DFT results

## double perovskite La2ZnIrO6
r2SCAN meta-GGA results
average volume per atom: 12.6 Å³/atom

## VFeAs2 (Pmc21)
r2SCAN meta-GGA results
average volume per atom: 15.5 Å³/atom

## TaTi2SiC4 (P3m1)
DFT (PBEsol) results
average volume per atom: 12.5 Å³/atom

## TiIrCuIn (F-43m), under biaxial strain of +1.6% in the (111) plane
DFT-LDA results
average volume per atom: 15.1 Å³/atom

## SnHfO3 (R3m)
SevenNet-0 (machine-learned potential) results
average volume per atom: 14.6 Å³/atom

## HfZr2N4 (R-3m)
r2SCAN meta-GGA results
average volume per atom: 12.2 Å³/atom

## Fe13Sn3 (Pm-3m)
DFT (PBEsol) results
average volume per atom: 12.5 Å³/atom

## Hf2Pt3Al (R-3m)
rMS-RPBEl results
average volume per atom: 16.6 Å³/atom

## ScTe (P63/mmc), under biaxial strain of +0.8% in the (0001) plane
HSE06 hybrid DFT results
average volume per atom: 25.1 Å³/atom
observed: unstrained ScTe (P63/mmc): volume 24.71 Å³/atom (293 K, diffraction)

## AgPdO2 (C2/m)
r2SCAN meta-GGA results
average volume per atom: 13.6 Å³/atom

## SrBi2O4 (C2/m), +2% uniaxial strain along [001]
HSE06+D3(BJ) results
average volume per atom: 17.4 Å³/atom

## Ta5ReSi2 (P-4m2)
r2SCAN meta-GGA results
average volume per atom: 16.0 Å³/atom

## Mo2ReO8 (C2/m)
r2SCAN+U results
average volume per atom: 15.2 Å³/atom

## LiO2Cl (Cmcm), at 1 GPa
r2SCAN+D3(BJ) results
average volume per atom: 13.0 Å³/atom
observed: LiO2Cl (P42/ncm) at ambient pressure: volume 14.35 Å³/atom (293 K, diffraction)

## HfCo3 (Pm-3m)
SevenNet-l3i5 (machine-learned potential) results
average volume per atom: 13.0 Å³/atom

## Sc2FeAlC (P4/mmm)
HSE06 hybrid DFT results
average volume per atom: 14.8 Å³/atom

## AlSiTe (R-3m)
r2SCAN meta-GGA results
average volume per atom: 28.0 Å³/atom

## TiRhCoGe (R3m), under biaxial strain of +1.6% in the (0001) plane
DFT (PBEsol) results
average volume per atom: 13.4 Å³/atom

## SrTi2O5 (C2)
r2SCAN meta-GGA results
average volume per atom: 12.2 Å³/atom
observed: SrTi2O5 (Cmm2): volume 24.65 Å³/atom (diffraction)

## D03-ordered Fe3Al
r2SCAN meta-GGA results
average volume per atom: 12.1 Å³/atom

## Gd3AsO3 (C2/m)
r2SCAN meta-GGA results
average volume per atom: 18.3 Å³/atom

## BaGa2As2 (P2/m)
r2SCAN+rVV10 results
average volume per atom: 25.6 Å³/atom
observed: BaGa2As2 (P21/c): volume 25.62 Å³/atom (200 K, diffraction)

## Ta2NiIrPt2Zn2 (C222), under biaxial strain of +1.6% in the (001) plane
r2SCAN+rVV10 results
average volume per atom: 14.8 Å³/atom

## SrCaGe (Pnma)
r2SCAN meta-GGA results
average volume per atom: 30.5 Å³/atom
observed: volume 30.77 Å³/atom (diffraction)